Simulation summary

According to DFT-HSE06, NaCo2As3O10 (space group P-1) has a computed Eg^dir of 3.51 eV.
At the DFT-HSE06 level, SO2F2 (space group P41212) shows a computed Eg^dir of 8.36 eV and a computed electronic band gap Eg with SOC included of 8.34 eV.
According to DFT-HSE06, α-PbO2-type SnO2 has a computed Eg^dir of 3.13 eV. When SnO2 (Pbcn) is measured, the band gap is 3.74 eV (film, optical transmission).
At the DFT-HSE06 level, C20H12N2O8 (space group P-1) shows a computed Eg^dir of 2.13 eV and a computed electronic band gap Eg with SOC included of 2.13 eV.
According to DFT-HSE06, C40H16Br2N8O2 (space group C2) has a computed Eg^dir of 1.60 eV and a computed electronic band gap Eg with SOC included of 1.60 eV.
According to DFT-HSE06, In6S7 (space group P21/m) (r2SCAN-optimized structure) has a computed Eg^dir of 0.81 eV. Experiment gives it a band gap of 0.93 eV (optical band-edge spectroscopy).
At the DFT-HSE06 level, K2WOCl5 (space group I4mm) shows a computed Eg^dir of 2.78 eV.
At the DFT-HSE06 level, CrBe2 (space group P63/mmc) shows a computed Eg^dir of 1.25 eV.